According to DFT-PBEsol, C3 Ga1 Hf4 (No. 194) has an atomic volume of 14.1 Å^3/atom.
According to MS1, Al1 O2 Rb1 (No. 122) has an atomic volume of 15.8 Å^3/atom. In experiments on Al1 O2 Rb1 (Fd-3m), the volume is 15.47 Å³/atom (diffraction).
At the r²SCAN+SOC level, F6 In1 Na1 Zr1 (No. 149) shows an atomic volume of 18.4 Å^3/atom.
According to PET-OMat-S (machine-learned potential), Au1 Ge1 Rh1 S4 (No. 74) has an atomic volume of 19.0 Å^3/atom.
At the DFT-r2SCAN level, Ni1 Pt4 (No. 87) shows an atomic volume of 14.5 Å^3/atom.
At the r²SCAN+U level, mikasaite (Fe₂(SO₄)₃) shows an atomic volume of 12.9 Å^3/atom. Experiment gives it a volume of 12.77 Å³/atom (diffraction).
According to DFT-r2SCAN, Ge2 S3 Zn1 (No. 38) has an atomic volume of 22.4 Å^3/atom.
According to MS-B86bl, At1 K1 (No. 225) has an atomic volume of 53.8 Å^3/atom.
At the DFT-r2SCAN level, ZrRuAl (Pnma) shows an atomic volume of 17.1 Å^3/atom.
According to PET-OMat-S (machine-learned potential), Gd2Mn2O7 (C2/m) (-1.2% uniaxial strain along [100]) has an atomic volume of 15.3 Å^3/atom.
According to r²SCAN+rVV10, Ag1 Cd1 Cu1 Ge1 Se4 (No. 82) has an atomic volume of 24.3 Å^3/atom.
According to DFT-r2SCAN, B2 S1 V5 (No. 140) has an atomic volume of 10.6 Å^3/atom.
According to DFT-r2SCAN, F4 Rb1 Rh1 (No. 140) has an atomic volume of 15.5 Å^3/atom.
According to DFT-r2SCAN, CdBi2O6 (P-31m) has an atomic volume of 14.2 Å^3/atom. In the lab, CdBi2O6 (P321) shows a volume of 13.93 Å³/atom (diffraction).
According to PET-OMAD-S (machine-learned potential), hexagonal La₂O₃ (No. 164) (remark: doubtful: it relaxed to a cell whose proportions differ from the given one's by over 8%) has an atomic volume of 15.8 Å^3/atom. When La2O3 (Ia-3) is measured, the volume is 18.62 Å³/atom (diffraction).
According to HSE12, I6 P1 Rb1 (No. 12) has an atomic volume of 49.3 Å^3/atom.